Simulation summary

Compound; Space group; System; measured; Functional; Remark; Result
Pr4O4Se3; Amm2; -; -; r2SCAN; signs depend on the cell's orientation; "piezoelectric stress coefficient (e15) 1.24 C/m²; piezoelectric stress coefficient (e24) -0.02 C/m²; piezoelectric stress coefficient (e31) 0.19 C/m²; piezoelectric stress coefficient (e32) -0.08 C/m²; piezoelectric stress coefficient (e33) 0.02 C/m²"
calcite-type InBO3; R-3c; (01-12) surface, ending in half a plane of BO over O; -; r2SCAN; -; "filled surface states above valence top 0.66 eV; empty surface states below conduction bottom 0.28 eV; tensile surface stress averaged over directions 1.1 N/m"
Ti2Si3C5; R3m; -; -; r2SCAN; doubtful; mean electron effective mass 0.98 electron masses
Mg2CdSeS2; Cmc21; at 300 K; -; r2SCAN+rVV10; -; "lattice thermal conductivity (a) 5.5 W/(m K); lattice thermal conductivity (b) 6.3 W/(m K); lattice thermal conductivity (c) 7.5 W/(m K)"
Ge3TeSe2; Cmc21; -; -; r2SCAN+rVV10; -; "band centre from the valence band top (filled shells, Te 5p) -2.84 eV; electrons per atom (filled shells, Se 4p) 4.3; band centre from the valence band top (filled shells, Se 4p) -3.37 eV"
Sr6Co5O15; C2; -; -; r2SCAN+U; without LO-TO splitting; highest zone-center phonon frequency 671 cm⁻¹
SrMgIrGe2; I-4m2; -; -; r2SCAN; -; "lattice constant a 4.231 Å; lattice constant c 11.28 Å"
GaZr4Si2Te4; P2/m; no spin; -; r2SCAN; -; formation energy -0.82 eV per atom
SrRh2Si; P63/mmc; -; -; r2SCAN; -; "mean Bader charge (Sr) 1.31 e; mean Bader charge (Rh) -0.95 e; mean Bader charge (Si) 0.59 e"
CrPaCl6; C2/m; -; -; r2SCAN+U+rVV10; -; "effective density of valence states at 300 K 2.5e+21 per cm³; distance to the next valence band of its spin 0.76 eV; distance to the valence top of the other spin 2.92 eV"
iridium diphosphide; P21/c; V_Ir center, under the most favorable growth conditions for the defect; -; r2SCAN with HSE06 band edges; further charges may be stable; formation energy with Fermi level in mid gap 4.86 eV
C4H7I2NS2; Cc; -; -; r2SCAN+rVV10; -; "nearest neighbours (C–H) 1.09 Å; nearest neighbours (C–N) 1.32 Å; nearest neighbours (C–S) 1.70 Å; nearest neighbours (S–I) 2.65 Å; nearest neighbours (I–I) 2.92 Å"
brushite CaHPO4·2H2O; -; -; volume 9.34 Å³/atom (4 K, diffraction); r2SCAN+rVV10; -; volume 9.1 Å³ per atom
NaPO3; P-1; at 300 K; -; r2SCAN; -; "frequency below which heat is carried in 100 nm grains (50%) 80 cm-1; frequency below which heat is carried in 100 nm grains (90%) 669 cm-1"
BaSrMg2O8; C2; superlattice period 1 + 1; -; HSE06; -; hole mass (harmonic mean over directions) 2.159 m_e
VAl5; -; thin (10-10)-oriented layer, ~13 Å thick ({11-20} of the parent hexagonal lattice), outermost Al replaced by Ga; -; PBEsol+DMFT; -; "largest lasting moment of a d shell in the paramagnet 3.012 μB; largest instantaneous moment of a d shell 3.304 μB"
Pd4AuSn; C2/m; -; -; r2SCAN; -; "electrons per atom (filled shells, Sn 5p) 2.5; band centre from the Fermi level (filled shells, Sn 5p) -4.29 eV"
BaSrGaGeN; P21/m; for T = 600 K; -; r2SCAN+rVV10; -; "median speed (heat carriers along the worst direction) 1.4 km/s; median lifetime (heat carriers along the worst direction) 9.6 ps"
Mo7Tc; Im-3m; spin-orbit: if heavy; -; isotropic Eliashberg theory in r2SCAN; -; superconducting temperature by isotropic Eliashberg theory 10.0 K
NbAg4; I4/m; -3% equibiaxial strain in (001), other strain components zero; -; r2SCAN; -; "mean distance to the nearest neighbour 2.777 Å; shortest distance from Nb to its first shell of neighbours 2.785 Å; longest distance from Nb to its first shell of neighbours 2.872 Å"
SrPrEuNbO6; P-1; -; -; HSE06; 4f levels left out; calculated band gap with spin-orbit coupling 1.37 eV
Sb4TeSe3I4; P3m1; -; -; HSE06+D3; -; "calculated smallest direct gap 1.632 eV; hole mass (harmonic mean over directions) 0.620 m_e"
Sb6S2Se2Te5; C2/m; 2D sheet, 1 layer thick; -; r2SCAN+D3(BJ); -; cleavage energy 0.30 J/m²
C7H7Br; P21; -; -; r2SCAN+rVV10 shifted to the HSE06 gap; -; "refractive index at long wavelengths 1.82; electronic permittivity 3.30; refractive index at 589 nm 1.87; birefringence at long wavelengths 0.193; birefringence at 589 nm 0.225; Abbe number 22"
LaGa2Al2; I4/mmm; (1 1 6)-oriented surface; -; r2SCAN; -; surface energy 0.91 J/m²
Sr2AuIn; P4/mmm; -; -; r2SCAN; -; "unscreened plasma energy of free electrons 4.60 eV; least unscreened plasma energy over polarisations 3.86 eV; lowest plasmon 10.11 eV; plasmonic quality −ε1/ε2 at 633 nm 0.77; sunlight absorbed by an opaque piece 34 %; daylight through a 10 nm film 48 %"
Cu6MgS6; R-3m; -; -; r2SCAN; -; "interband ε2 (3 eV) 1.9; interband ε2 (5 eV) 7.1"
Fe3(AsO4)2(O2)4; P1; -; -; r2SCAN+U; -; "other spins edge below the valence band top 0.03 eV; other spins edge above the conduction band bottom 0.11 eV"
FeIr2Pt; P2/m; -; -; r2SCAN; -; "electrons per atom (filled shells, Fe 3d) 6.5; band centre from the Fermi level (filled shells, Fe 3d) -3.72 eV; electrons per atom (filled shells, Ir 5d) 7.9; band centre from the Fermi level (filled shells, Ir 5d) -3.52 eV; electrons per atom (filled shells, Pt 5d) 8.9; band centre from the Fermi level (filled shells, Pt 5d) -4.28 eV"
Mg2TeSe; P3m1; at 300 K; -; r2SCAN+rVV10; -; "frequency below which heat is carried (50%) 44 cm-1; frequency below which heat is carried (90%) 86 cm-1"
Sr6Bi3P; P21/c; -; -; r2SCAN+rVV10; -; formation energy -1.11 eV per atom
MgCoSn4; P4/mmm; -; -; r2SCAN; -; largest spin moment within a sphere 0.59 μB